Within Boltzmann equation in r2SCAN, MgZn₂Se₃ in No. 36 (temperature: 300, grain: 20) is found to have a direction-averaged lattice contribution to the thermal conductivity at room temperature from Boltzmann transport theory at the r2SCAN level of 12.35 W m-1 K-1, a smallest principal value of the lattice thermal conductivity tensor at room temperature from the Boltzmann transport equation with r²SCAN of 11.34 W m-1 K-1, a r2SCAN Boltzmann-transport lattice thermal conductivity anisotropy (highest/lowest direction) at room temperature of 1.18, an average phonon linewidth-to-frequency ratio at room temperature from the Boltzmann transport equation with r2SCAN of 0.90 %, a Wigner coherence term as a fraction of the total lattice thermal conductivity at room temperature (r2SCAN, Boltzmann transport) of 1.00 % and a mean phonon thermal conductivity κph at room temperature and 20 nm grain size calculated with the r2SCAN functional of 2.66 W m-1 K-1. In the lab, MgZn2Se3 (alloy, P63mc) shows a thermal conductivity of 2.287 W/(m K) (295 K, photopyroelectric calorimetry).